DFT results

r2SCAN gives RuAl$_{4}$ (space group Cm) a cell volume per atom of 14.9 Å³ per atom. r2SCAN predicts that Ba3LaIn4 (space group P4/mmm) has a cell volume per atom of 36.8 Å³ per atom. r2SCAN+rVV10 predicts that Al$_{2}$GeTe (space group Pmc2$_{1}$) has a cell volume per atom of 26.5 Å³ per atom. Measurements on SrTiO3 (Pm-3m) find a volume of 11.91 Å³/atom (diffraction). r2SCAN predicts that SrTiO$_{3}$ (space group R$\bar{3}$c) has a cell volume per atom of 11.9 Å³ per atom. r2SCAN+U predicts that NaSr2CeF8 (space group I-4m2) has a cell volume per atom of 15.6 Å³ per atom. r2SCAN predicts that NaZnAs (space group P6$_{3}$/mmc) has a cell volume per atom of 21.6 Å³ per atom. Experimentally, InN (P63mc) has a volume of 15.39 Å³/atom (diffraction). PBEsol predicts that InN (space group F$\bar{4}$3m) has a cell volume per atom of 15.5 Å³ per atom. PET-OMat-S+D3(BJ) (machine-learned potential) gives CaSn2Se3 (space group Immm) a cell volume per atom of 26.6 Å³ per atom. r2SCAN+SOC predicts that In4B2As3Sb3 (space group P3m1) has a cell volume per atom of 26.7 Å³ per atom. PET-OMat-S (machine-learned potential) gives B2 RhAl (space group Pm-3m) a cell volume per atom of 13.5 Å³ per atom. r2SCAN+D3(BJ) predicts that GaSF (space group P3m1) has a cell volume per atom of 19.1 Å³ per atom. r2SCAN predicts that NbCuSi$_{2}$ (space group P4/nmm) has a cell volume per atom of 14.0 Å³ per atom. HSE06 predicts that Li$_{3}$UN$_{3}$ (space group P$\bar{3}$1m) has a cell volume per atom of 11.4 Å³ per atom. r2SCAN gives Sr$_{2}$InGa$_{3}$Al$_{4}$ (space group P$\bar{4}$m2) a cell volume per atom of 22.2 Å³ per atom. r2SCAN gives Sc$_{8}$As$_{4}$Se$_{3}$ (space group C2/m) a cell volume per atom of 21.3 Å³ per atom. r2SCAN-L predicts that Ni$_{2}$AgGa (space group I4/mmm) has a cell volume per atom of 13.0 Å³ per atom.